Crystal, Symmetry, Theory, Remark, Enthalpy of formation [eV/atom], measured
MnCl₂·H₂O, Pnma, r2SCAN+U+rVV10, -, -1.38, "formation enthalpy -789.6 kJ/mol for MnH2Cl2O (298 K, quoted from the National Bureau of Standards tables)"
BaNi4, P-3, DFT-PBEsol, -, 0.04, -
Li₅Si₂B₁₂, Amm2, DFT (r2SCAN), -, -0.18, -
Fe₂₁Ga₇O₄₀, C2, r2SCAN+U, -, -1.77, -
BaYLiTe₃, P2₁/m, LAK, doubtful: it includes the strain energy of another functional's geometry, -1.59, -
NaPb2LaSnSe5, P1, DFT (r2SCAN), -, -1.16, -
InSiS₃, P3̄1m, r2SCAN+D4, -, -0.80, -
Hf2TiSe4Te2, C2/m, HSE06+D3(BJ), doubtful: it includes the strain energy of another functional's geometry, -1.23, -
Sr₂NiGa₅Si, Pmmm, DFT (r2SCAN), -, -0.50, -
BaCu2In, R-3m, PET-OMat-S (machine-learned potential), -, -0.15, -
Ti₄CuHg₃, I4/mmm, DFT (r2SCAN), -, -0.09, -
Cs₂AgRhCl₆, Fm3̄m, DFT (LDA), doubtful: it includes the strain energy of another functional's geometry, -1.49, -